Crystal; Symmetry; System; Functional; Cell volume per atom [Å3/atom]; lab value
CaTi3O7 (calcium titanium oxide); Pnma; -; r2SCAN+rVV10; 12.6; -
Cu3Au12Al intermetallic; P4/mmm; -; r²SCAN; 16.3; -
Ag1 Ba1 F1 Te1; P4/nmm; -; r2SCAN+rVV10; 24.5; -
NiS2 (nickel sulfide); P-3m1; -; r2SCAN+rVV10; 15.6; NiS2 (Pa-3): volume = 15.33 Å³/atom (diffraction)
CaLa6Zn2; C2/m; -; r²SCAN; 32.7; -
VFe3Si2 (vanadium iron silicide); P-3m1; -; r²SCAN; 10.8; -
NbCoZn2; F-43m; -; r²SCAN; 13.6; -
Cs2Ca3I8 (cesium calcium iodide); P-1; without spin polarization; r2SCAN+rVV10; 49.1; -
HfZr2P2 (hafnium zirconium phosphide); P4/mbm; -; r²SCAN; 17.7; -
CsInS2 (cesium indium sulfide); R-3m; -; AM05; 26.9; -
Fe5B2 (iron boride); Cmmm; -; r²SCAN; 9.7; -
As1 Na2 O4 Y1; P2/m; -; PBEsol; 12.9; -